{"compound": "TiTa5", "space_group": "P2/m", "method": "PBEsol", "volume [Å³ per atom]": 17.5}
{"compound": "SrCuInTe3", "space_group": "P21/m", "method": "r2SCAN+rVV10", "volume [Å³ per atom]": 29.7}
{"compound": "HfTi2N", "space_group": "Cmmm", "method": "r²SCAN", "volume [Å³ per atom]": 14.8}
{"compound": "inverse perovskite PbBa₃O", "measured": "volume 32.54 Å³/atom (diffraction)", "method": "r²SCAN", "volume [Å³ per atom]": 33.0}
{"compound": "UGa₂InBr₈", "space_group": "#10", "method": "r2SCAN+rVV10", "volume [Å³ per atom]": 33.2}
{"compound": "Hg₄RaF₁₂", "space_group": "#229", "method": "r²SCAN", "volume [Å³ per atom]": 20.1}
{"compound": "Cs4SrHg3F12", "space_group": "Im-3m", "method": "r²SCAN", "volume [Å³ per atom]": 19.8}
{"compound": "Ru₄₈W₁₅Y", "space_group": "#42", "method": "r²SCAN", "volume [Å³ per atom]": 14.2}
{"compound": "SiP2N4S", "space_group": "P21/c", "method": "r2SCAN+rVV10", "volume [Å³ per atom]": 12.9}
{"compound": "Cs3AuSi4", "space_group": "Pmmn", "method": "r²SCAN", "volume [Å³ per atom]": 35.5}
{"compound": "SnSi7", "space_group": "Amm2", "method": "PBEsol", "volume [Å³ per atom]": 21.6}
{"compound": "C20H14N4", "space_group": "P-1", "system": "at 6 GPa", "measured": "C20H14N4 (P-1) at ambient pressure: volume 10.10 Å³/atom (150 K, diffraction)", "method": "PET-OMAD-S+D3(BJ) (machine-learned potential)", "volume [Å³ per atom]": 7.4}